Compound; Space group; Case; experiment; Method; Remark; Result
zinc-blende ZnS; F-43m; -1.2% biaxial strain in the (001) plane; -; DFT-PBEsol; -; lowest optical phonon at the zone centre (negative if imaginary) 284.0 cm⁻¹
ruthenium monoaluminide; P-6m2, hexagonal; -; -; PET-MAD-S 1.6 (machine-learned potential); -; lowest optical phonon at the zone centre (negative if imaginary) 208.0 cm⁻¹
ceria (ceric oxide); -; at a pressure of 2 GPa; "CeO2 (Fm-3m) at ambient pressure: electronic permittivity = 5.31 (single crystal, transmissivity and reflectivity); CeO2 (cubic, Fm-3m) at ambient pressure: refractive index = 2.2 (at 5000 nm)"; DFT-PBEsol; -; "lowest optical phonon at the zone centre (negative if imaginary) 288.0 cm⁻¹; mean electronic relative permittivity 7.781; long-wavelength refractive index (mean over directions) 2.789; birefringence (extraordinary less ordinary index) 0.000"
zinc-blende Si0.5Ge0.5; F-43m, cubic; -2.4% equibiaxial strain in (001), other strain components zero; -; DFT-PBE; -; lowest optical phonon at the zone centre (negative if imaginary) 417.7 cm⁻¹
C3HfMoW; P3m1, trigonal; -; -; PET-OMAD-S (machine-learned potential); -; lowest optical phonon at the zone centre (negative if imaginary) 89.83 cm⁻¹
ordered Hf0.5Zr0.5N; P4/mmm, tetragonal; -; -; DFT-PBEsol; -; "lowest optical phonon at the zone centre (negative if imaginary) 176.7 cm⁻¹; resistivity from phonons at 300 K (in the basal plane) 11.20 μΩ cm; resistivity from phonons at 300 K (along c) 10.97 μΩ cm; electron-phonon coupling constant λ 0.696; electrons' mean free path at 300 K 6.094 nm"
cubic BaCl2; Fm-3m; -; -; DFT-PBEsol; -; "lowest optical phonon at the zone centre (negative if imaginary) 132.2 cm⁻¹; mean lattice thermal conductivity at 300 K 3.270 W/(m K); mean lattice thermal conductivity at 300 K with a single isotope of each element 3.304 W/(m K)"
KMgCl3; Pm-3m; -; -; DFT-PBEsol; -; lowest optical phonon at the zone centre (negative if imaginary) 54.91 cm⁻¹
NaN3; R-3m; -; -; DFT (LDA); -; lowest optical phonon at the zone centre (negative if imaginary) 130.9 cm⁻¹
BInN2; P-4m2, tetragonal; -; -; PET-OMat-S (machine-learned potential); -; lowest optical phonon at the zone centre (negative if imaginary) 239.9 cm⁻¹
cubic Sr2Si; Fm-3m; -; -; DFT-PBEsol; -; "lowest optical phonon at the zone centre (negative if imaginary) 119.9 cm⁻¹; mean lattice thermal conductivity at 300 K 5.471 W/(m K); mean lattice thermal conductivity at 300 K with a single isotope of each element 5.504 W/(m K)"
C2SiW; P3m1, trigonal; -; -; PET-MAD-S 1.6 (machine-learned potential); -; lowest optical phonon at the zone centre (negative if imaginary) 54.05 cm⁻¹
NaI; Fm-3m; -4.5% uniaxial strain along [111], other dimensions held; -; PBE+D3; -; lowest optical phonon at the zone centre (negative if imaginary) 134.8 cm⁻¹
C2GeTa; P3m1, trigonal; -; -; PET-OMat-S (machine-learned potential); -; lowest optical phonon at the zone centre (negative if imaginary) 40.05 cm⁻¹
MoP3TaTi; P3m1, trigonal; -; -; DFT (r2SCAN); -; lowest optical phonon at the zone centre (negative if imaginary) 137.5 cm⁻¹
KLiSe; P4/nmm, tetragonal; -; -; DFT-PBEsol; -; "lowest optical phonon at the zone centre (negative if imaginary) 91.35 cm⁻¹; mean lattice thermal conductivity at 300 K 3.498 W/(m K); lattice thermal conductivity across the c axis at 300 K 4.203 W/(m K); lattice thermal conductivity along the c axis at 300 K 2.087 W/(m K); mean lattice thermal conductivity at 300 K with a single isotope of each element 3.687 W/(m K)"
Al2As3In; I-4m2, tetragonal; -; -; DFT-PBEsol; -; "lowest optical phonon at the zone centre (negative if imaginary) 61.32 cm⁻¹; mean lattice thermal conductivity at 300 K 18.41 W/(m K); lattice thermal conductivity across the c axis at 300 K 21.47 W/(m K); mean lattice thermal conductivity at 300 K with a single isotope of each element 18.43 W/(m K)"
NiAs-type scandium monotelluride; -; +2.4% axial strain along [0001] at fixed cross-section; -; MACE-MPA-0 (machine-learned potential); -; lowest optical phonon at the zone centre (negative if imaginary) 103.1 cm⁻¹
Mo3Al; Pm-3m; -; -; PET-OMat-S (machine-learned potential); -; lowest optical phonon at the zone centre (negative if imaginary) 135.7 cm⁻¹
PtRhTi2; P4/mmm, tetragonal; -; -; PET-OMat-S (machine-learned potential); -; lowest optical phonon at the zone centre (negative if imaginary) 97.92 cm⁻¹
Co6TiW; P-6m2, hexagonal; -; -; DFT-PBEsol; -; "lowest optical phonon at the zone centre (negative if imaginary) 133.0 cm⁻¹; resistivity from phonons at 300 K (in the basal plane) 14.61 μΩ cm; resistivity from phonons at 300 K (along c) 10.81 μΩ cm; electron-phonon coupling constant λ 0.203; electrons' mean free path at 300 K 8.126 nm"
2H-carborundum; P63mc, hexagonal; -; "SiC (4H, P63mc): thermal conductivity = 345 W/(m K) (single crystal, along c, 300 K, semi-insulating); SiC (6H, P63mc): thermal conductivity = 4.9 W/(cm K) (300 K), thermal conductivity = 490 W/(m K) (single crystal, in the basal plane, 300 K, high purity)"; DFT-PBEsol; -; "lowest optical phonon at the zone centre (negative if imaginary) 253.3 cm⁻¹; mean lattice thermal conductivity at 300 K 489.1 W/(m K); lattice thermal conductivity across the c axis at 300 K 513.7 W/(m K); lattice thermal conductivity along the c axis at 300 K 439.9 W/(m K); mean lattice thermal conductivity at 300 K with a single isotope of each element 553.9 W/(m K)"
C3HfTi2; I4/mmm, tetragonal; -; -; DFT (LDA); -; lowest optical phonon at the zone centre (negative if imaginary) 183.0 cm⁻¹
Al3N2P; P3m1; -; -; PET-MAD-S 1.6 (machine-learned potential); -; lowest optical phonon at the zone centre (negative if imaginary) 132.6 cm⁻¹
ZrVC2; R3m; -; -; MACE-MPA-0 (machine-learned potential); -; lowest optical phonon at the zone centre (negative if imaginary) 124.6 cm⁻¹
Al2Ni; P-3m1, trigonal; -; -; DFT-PBE; -; lowest optical phonon at the zone centre (negative if imaginary) 166.7 cm⁻¹
AlMoRhRu; P4mm, tetragonal; -; -; DFT-PBEsol; -; lowest optical phonon at the zone centre (negative if imaginary) 142.6 cm⁻¹
NiAsSe; Immm; -; -; PET-OMat-S (machine-learned potential); doubtful: it relaxed to a cell whose proportions differ from the given one's by over 8%; lowest optical phonon at the zone centre (negative if imaginary) -27.07 cm⁻¹
HfN2Ta; P-6m2, hexagonal; lattice fixed to that of HfMoN2; -; PET-OMAD-S (machine-learned potential); -; lowest optical phonon at the zone centre (negative if imaginary) 123.0 cm⁻¹
CN2Nb2V; I4/mmm, tetragonal; -; -; PET-MAD-S 1.6 (machine-learned potential); -; lowest optical phonon at the zone centre (negative if imaginary) 107.1 cm⁻¹
villiaumite (sodium fluoride); -; uniaxial strain ε = -3% along [110]; -; DFT-PBEsol; -; lowest optical phonon at the zone centre (negative if imaginary) 237.9 cm⁻¹
CHf2O; P-3m1, trigonal; -; -; DFT-PBEsol; -; "lowest optical phonon at the zone centre (negative if imaginary) 131.3 cm⁻¹; resistivity from phonons at 300 K (in the basal plane) 56.05 μΩ cm; resistivity from phonons at 300 K (along c) 29.11 μΩ cm; electron-phonon coupling constant λ 0.504; electrons' mean free path at 300 K 5.894 nm"